TiMoVC<sub>2</sub> [R3m] by PET-OMat-S (machine-learned potential) (remark: without LO-TO splitting) -> highest-frequency Γ mode without LO–TO splitting 671 cm^-1
CuCl2 [Pbca] by DFT (r2SCAN) -> calculated lowest direct bandgap 1.05 eV
Sb<sub>2</sub>O<sub>5</sub> [Cmcm] by PBE+D3(BJ) -> a-axis lattice constant 3.991 Å, cell parameter along the b axis 10.16 Å, cell parameter along the c axis 9.733 Å
HfZrSi<sub>2</sub>O<sub>8</sub> [I-4m2], neutral V<sub>Si</sub> center (site 1 of 2), 36-atom cell by DFT-PBEsol -> net μ<sub>spin</sub> per cell 4 μ_B, largest single-site spin moment (m<sub>max</sub>) 0.697 μ_B
Cs<sub>2</sub>SnBr<sub>5</sub>Cl [I4mm] by DFT-PBEsol -> compression modulus 11 GPa
Hf<sub>3</sub>N<sub>3</sub>SeCl [R-3m] by r2SCAN+rVV10 -> E<sub>f</sub> -2.0 eV atom⁻¹
ScZr<sub>2</sub>ON<sub>2</sub> [I4/mmm] by DFT-PBE -> mass density 6.32 g/cm^3, energy relative to competing phases 45 meV per atom, atomization energy per atom 7.16 eV atom⁻¹, DOS at E<sub>F</sub> 0.31 per eV per atom
NaMgAs [Pnma] by HSE06+D3 -> net magnetic moment μ 0.0 Bohr magnetons per atom
γ-MnO(OH) [P21/c] by r2SCAN+rVV10 -> compression modulus 117 GPa; vs experimental value: bulk modulus = 86 GPa (powder, synchrotron X-ray diffraction in a diamond anvil cell to 12.7 GPa)
TiNbMo<sub>4</sub> [P4/mmm] by DFT (r2SCAN) -> line resistivity at 8 nm linewidth and 300 K (square cross-section, r2SCAN) 14.9 μΩ cm
NaYS2 [R-3m] by DFT-PBEsol (remark: without LO-TO splitting) -> highest-frequency Γ mode without LO–TO splitting 272 cm^-1; vs experimental value: highest zone-centre phonon = 279 cm⁻¹ (powder, Raman)
hcp Lu by DFT-PBE -> minimum optical phonon frequency ω<sub>min</sub> at the Γ point (imaginary modes negative) 67.94 cm^-1